Formula	Symmetry	Case	Functional	Remark	Result	measured
CuAlSeTe	#9	sulfur substitutional on tellurium, substituted fraction x = 1/10	HSE	-	calculated largest energy gap near the Fermi level 2.165 eV; calculated gap between the highest occupied and lowest unoccupied levels 2.165 eV	-
Mo₄S₃Se₂Te₃	#6	phosphorus substitutional on selenium (site 2 of 2), substituted fraction x = 1/4	MS-B86bl	-	calculated largest energy gap near the Fermi level 0.255 eV; calculated gap between the highest occupied and lowest unoccupied levels 0.000 eV	-
SrZrGeO₅	#15	neutral strontium-site vacancy, supercell size: 32 atoms	CAM-B3LYP	doubtful	calculated largest energy gap near the Fermi level 5.157 eV	-
ScAlO3 perovskite	Pnma	Se substituting for O (site 2 of 2), 1 in 24	DD-RSH-CAM	-	calculated largest energy gap near the Fermi level 6.708 eV; calculated gap between the highest occupied and lowest unoccupied levels 6.708 eV	-
MnGa₂S₂Se₂	#1	-	HSE	-	calculated largest energy gap near the Fermi level 2.799 eV; calculated gap between the highest occupied and lowest unoccupied levels 2.799 eV; maximum site-projected spin moment 4.489 Bohr magnetons	-
SnGe2Te3	P3m1	Sb substituting for Te (site 3 of 3), 8.33% Sb	HSE	-	calculated largest energy gap near the Fermi level 0.302 eV; calculated gap between the highest occupied and lowest unoccupied levels 0.000 eV	-
SiGe	#36	arsenic substitutional on germanium (next to 3 Ge and 1 Si), substituted fraction x = 1/18	HSE	-	calculated largest energy gap near the Fermi level 0.660 eV; calculated gap between the highest occupied and lowest unoccupied levels 0.000 eV	Si0.5Ge0.5 (alloy, amorphous): optical gap = 1.45 eV (film, hydrogenated a-Si,Ge:H, about 50 at.% Ge, glow discharge, Tauc plot)
In3AlSb4	R3m	Cd substituting for In (site 3 of 3), 8.33% Cd	r²SCAN	-	calculated largest energy gap near the Fermi level 0.344 eV; calculated gap between the highest occupied and lowest unoccupied levels 0.000 eV	-
Cd₅Hg₃Te₈	#42	-	HSE	-	calculated largest energy gap near the Fermi level 0.841 eV; calculated gap between the highest occupied and lowest unoccupied levels 0.841 eV	-
SrSn₂Te₃	#26	neutral tellurium-on-tin antisite (6-fold site), supercell size: 24 atoms	B3LYP	doubtful: the moment doesn't fit the electron count, so bands are partly filled on this k-mesh	calculated largest energy gap near the Fermi level 0.572 eV; calculated gap between the highest occupied and lowest unoccupied levels 0.000 eV; net spin magnetisation per cell 1 Bohr magnetons; maximum site-projected spin moment 0.412 Bohr magnetons	-
Al4AsSb3	I-42m	-	r²SCAN	-	calculated largest energy gap near the Fermi level 1.395 eV; calculated gap between the highest occupied and lowest unoccupied levels 1.395 eV	-
scheelite-type YVO4	I41/a	Ag substituting for Y, 1 in 4	HSE	-	calculated largest energy gap near the Fermi level 2.559 eV; calculated gap between the highest occupied and lowest unoccupied levels 1.557 eV; net spin magnetisation per cell 2 Bohr magnetons; maximum site-projected spin moment 0.722 Bohr magnetons	undoped YVO4 (I41/amd): band gap = 3.7 eV (host lattice of activated phosphor)
WMoS₂Se₂	#156	antimony substitutional on selenium (next to 3 Mo), substituted fraction x = 1/8	r2SCAN+D3(BJ)	doubtful: the moment doesn't fit the electron count, so bands are partly filled on this k-mesh	calculated largest energy gap near the Fermi level 0.854 eV; calculated gap between the highest occupied and lowest unoccupied levels 0.000 eV	WMoS2Se2 (alloy, P63/mmc): optical gap = 1.74 eV (nanostructure, UV-Vis absorbance)
La3LuO6	R-3	-	GGA-PBEsol	-	calculated largest energy gap near the Fermi level 3.630 eV; calculated gap between the highest occupied and lowest unoccupied levels 3.630 eV	-
ZnAl2O4 spinel	Fd-3m	As substituting for Zn, 1 in 4	HSE	-	calculated largest energy gap near the Fermi level 1.843 eV; calculated gap between the highest occupied and lowest unoccupied levels 1.843 eV; net spin magnetisation per cell 1 Bohr magnetons; maximum site-projected spin moment 0.284 Bohr magnetons	-
K4PdP2S8	P-1	N substituting for S (site 4 of 4), 1 in 16	HSE	-	calculated largest energy gap near the Fermi level 1.962 eV; calculated gap between the highest occupied and lowest unoccupied levels 1.962 eV; net spin magnetisation per cell 1 Bohr magnetons; maximum site-projected spin moment 0.492 Bohr magnetons	-